formula  symmetry  case  method  volume per atom [Å3/atom]  experimental value
NbTiBa<sub>2</sub>S<sub>6</sub>  R-3m  -  r²SCAN  23.3  -
Co<sub>7</sub>V<sub>3</sub>  C2/m  (100)-plane biaxial strain: -1%  PET-OMAD-S (machine-learned potential)  10.5  -
CoTa<sub>2</sub>  I4/mcm  (110)-plane biaxial strain: +1%  PET-OMAD-S (machine-learned potential)  15.2  unstrained CoTa2 (I4/mcm): volume = 15.49 Å³/atom (diffraction)
Cd<sub>2</sub>Mg<sub>2</sub>Se<sub>2</sub>TeS  P1  -  r²SCAN  28.1  -
NbNi<sub>2</sub>O<sub>5</sub>  P-1  -  HSE06  10.5  -
TcMgF<sub>6</sub>  R-3  under an applied pressure of 5 GPa  PBEsol  11.3  -
Cr<sub>4</sub>TaTi  F-43m  (110)-plane biaxial strain: +2%  r²SCAN+rVV10  13.6  -
cubic perovskite strontium metasilicate  -  -  r²SCAN  9.8  SrSiO3 (C2/c): volume = 14.92 Å³/atom (293 K, diffraction)